First-principles data

the Al<sub>0.375</sub>Ga<sub>0.625</sub>As<sub>0.5625</sub>Sb<sub>0.4375</sub>/In<sub>0.375</sub>Al<sub>0.5</sub>Ga<sub>0.125</sub>As heterojunction on InP(001) was studied in HSE06 with spin–orbit coupling, where its electron barrier from the first layer into the second equals -0.271 eV, its hole barrier from the first layer into the second equals 0.431 eV, its calculated first layer's gap equals 1.216 eV and its calculated second layer's gap equals 1.375 eV.
Zn<sub>2</sub>CaPBr<sub>3</sub> (Pm, no. 6) was studied in LDA, where its formation energy equals -1.2 eV/atom.
TlIF (P21/c) was studied in r²SCAN+rVV10, where its formation energy equals -1.2 eV/atom.
Al<sub>3</sub>AgY<sub>2</sub> (Cm, no. 8) was studied in r2SCAN, where its bulk modulus equals 81 GPa.
Within HSE06, the point defect S<sub>O</sub> in AuO (P2<sub>1</sub>/c, no. 14) (1/16 substitution) is found to have a calculated widest gap near the Fermi level of 0.976 eV and a calculated gap between filled and empty levels of 0.976 eV.
GaTa (Cmcm, no. 63) was studied in r2SCAN, where its interband ε2 (0.5 eV) equals 54, its interband ε2 (0.75 eV) equals 44, its interband ε2 (1 eV) equals 35, its interband ε2 (1.25 eV) equals 30, its interband ε2 (1.5 eV) equals 25 and its interband ε2 (2 eV) equals 20.
GaRh<sub>2</sub>BaGe (I4mm, no. 107) was studied in r2SCAN, where its nearest neighbours (Rh–Ge) equals 2.43 Å, its nearest neighbours (Rh–Ga) equals 2.46 Å and its nearest neighbours (Ba–Ge) equals 3.48 Å.
Within HSE06+D3, C<sub>2</sub>H<sub>9</sub>N<sub>4</sub>O<sub>4</sub>P (Cc, no. 9) (remark: doubtful) is found to have a hole mass (harmonic mean over directions) of 5.326 m_e.
Within PBE+D3, yttrium iron garnet (Fe<sub>5</sub>Y<sub>3</sub>O<sub>12</sub>) is found to have a volume of 12 Å³/atom. When it is measured, the volume is 11.79 Å³/atom (diffraction).
Within r2SCAN, Ru<sub>2</sub>MgLaGe<sub>2</sub> (P4mm, no. 99) is found to have a shear modulus of 45.9 GPa, a Young's modulus of 118 GPa, a Poisson ratio of 0.29, a density of 7.08 g/cm³, a hydrostatic bulk modulus of 89.0 GPa and a universal anisotropy index of 1.3.
N-type carriers in Dy<sub>2</sub>O<sub>2</sub>CN<sub>2</sub> (P-3m1, no. 164) was studied in r²SCAN with spin–orbit coupling, where its Seebeck coefficient at 900 K (doping 1e+18 per cm³) equals -639 μV/K, its Seebeck coefficient at 900 K (doping 1e+19 per cm³) equals -442 μV/K, its Seebeck coefficient at 900 K (doping 1e+20 per cm³) equals -256 μV/K and its Seebeck coefficient at 900 K (doping 1e+21 per cm³) equals -125 μV/K.
Within r2SCAN, BiNb<sub>5</sub> (Cmmm, no. 65) is found to have a formation energy of 0.0 eV/atom.